How well do first-principles methods describe K2EuSiSe5 (P21/c)?

Density. Calculations give 4.33 g/cm³ with r2SCAN+rVV10. Experiment gives 4.236 g/cm³ (monoclinic, 171 K, calculated from X-ray cell).

Band gap. Calculations give 4.97 eV with CAM-B3LYP, on the r2SCAN+rVV10 structure, 0.44 eV with r2SCAN, 1.95 eV with r2SCAN+U, with Eu²⁺ and U = 5 eV, on the r2SCAN+rVV10 structure, 0.15 eV with BLYP, 0.25 eV with PBEsol, 0.22 eV with PBE, 1.94 eV with HSE06, 0.26 eV with LDA, 2.57 eV with HISS, on the r2SCAN+rVV10 structure, 2.95 eV with PBE0, 2.20 eV with HSE06+D3, 1.94 eV with HSE06, on the r2SCAN+rVV10 structure, 2.39 eV with B3LYP and 3.29 eV with r2SCAN0. In the lab it is 2.0 eV (monoclinic).

Volume. Calculations give 28.13 Å³/atom with r2SCAN+D4, 28.52 Å³/atom with r2SCAN, 27.93 Å³/atom with HSEsol, 29.41 Å³/atom with PBE0, 26.05 Å³/atom with LDA, 29.45 Å³/atom with HSE06, 27.67 Å³/atom with vdW-DF-cx, 29.31 Å³/atom with PBE, 28.79 Å³/atom with r2SCANh, 27.83 Å³/atom with r2SCAN+rVV10, 28.88 Å³/atom with r2SCAN0, 27.78 Å³/atom with r2SCAN+D3, 32.22 Å³/atom with BLYP and 27.33 Å³/atom with PBEsol. Measurements give 28.44 Å³/atom (171 K, diffraction).